C40 CrSi2: calculated and measured properties

Formation energy. Calculations give -0.316 eV/atom with MACE-MPA-0 (machine-learned potential), -0.246 eV/atom with DFT (r2SCAN), -0.357 eV/atom with DFT (PBE), -0.41 eV/atom with SevenNet-0 (machine-learned potential), -0.451 eV/atom with DFT (LDA), -0.277 eV/atom with PW91, -0.336 eV/atom with PET-OMat-S (machine-learned potential), -0.416 eV/atom with WC and -0.47 eV/atom with DFT (PBEsol). In the lab it is -100.5 kJ/mol, or -0.3472 eV/atom (formation enthalpy, hexagonal, 298 K) and -23.1 kcal/mol, or -0.334 eV/atom (formation enthalpy, 298 K).

Entropy at 300 K. Calculations give 52.14 J/(K mol CrSi2) with DFT (PBEsol) and 53.79 J/(K mol CrSi2) with PET-OMAD-S (machine-learned potential). Measurements give 58.6 J/(mol K) (standard entropy, 298 K) and 13.96 cal/(mol K) (standard entropy, 298 K).

Bulk modulus. Calculations give 211.2 GPa with DFT (PBEsol), 222.5 GPa with r2SCAN+rVV10, 205.7 GPa with MACE-MPA-0 (machine-learned potential), 201.4 GPa with PET-OMAD-S (machine-learned potential), 184.6 GPa with PW91, 196.4 GPa with DFT (PBE), 219.8 GPa with DFT (r2SCAN) and 197.9 GPa with PET-OMat-S (machine-learned potential). Experiment gives 172 GPa (single crystal).

Shear modulus. Calculations give 157 GPa with DFT (PBE), 178.8 GPa with r2SCAN+rVV10, 137.5 GPa with PET-OMat-S (machine-learned potential), 138.7 GPa with MACE-MPA-0 (machine-learned potential), 148.8 GPa with PW91, 176.8 GPa with DFT (r2SCAN), 167.2 GPa with DFT (PBEsol) and 142 GPa with PET-OMAD-S (machine-learned potential). Measurements give 147 GPa and 153.3 GPa (single crystal).

Poisson's ratio. Calculations give 0.215 with PET-OMAD-S (machine-learned potential), 0.218 with PET-OMat-S (machine-learned potential), 0.183 with DFT (r2SCAN), 0.183 with r2SCAN+rVV10, 0.184 with DFT (PBE), 0.182 with PW91, 0.225 with MACE-MPA-0 (machine-learned potential) and 0.187 with DFT (PBEsol). In the lab it is 0.18 and 0.16 (single crystal).

C12. Calculations give 84.41 GPa with MACE-MPA-0 (machine-learned potential), 75.98 GPa with r2SCAN+rVV10, 69.93 GPa with PET-OMAD-S (machine-learned potential), 75 GPa with DFT (r2SCAN), 65.98 GPa with DFT (PBE), 79.33 GPa with PET-OMat-S (machine-learned potential), 73.63 GPa with DFT (PBEsol) and 62.84 GPa with PW91. Measurements give 45.3 GPa (single crystal).

Lattice thermal conductivity at 300 K. Calculations give 24.75 W/(m K) with DFT (PBEsol). In the lab it is 6.28 W/(m K) (thermal conductivity) and 10.6 W/(m K) (thermal conductivity, 293 K).

Heat capacity at 300 K. Calculations give 61.95 J/(K mol CrSi2) with PET-OMAD-S (machine-learned potential) and 61.38 J/(K mol CrSi2) with DFT (PBEsol). Experiment gives 63.73 J/(mol K) (heat capacity, 300 K).

Electron mass. Calculations give 0.894 m_e with rSCAN, 0.846 m_e with DFT (PBE), 0.796 m_e with DFT (PBEsol), 0.865 m_e with optB88-vdW, 0.816 m_e with revPBE, 0.779 m_e with DFT (LDA) and 0.881 m_e with DFT (r2SCAN). Measurements give 7 m_e (C40, density-of-states, approximate), 20.2 m_e (C40, density-of-states) and 12 m_e (C40, density-of-states).

Lattice constant a. Calculations give 4.405 Å with DFT (PBE), 4.367 Å with DFT (PBEsol) and 4.366 Å with DFT (r2SCAN). Experiment gives 4.431 Å (single crystal, XRD), 4.43 Å (C40 (CrSi2 type)) and 4.428 Å (hexagonal CrSi2 type, 300 K).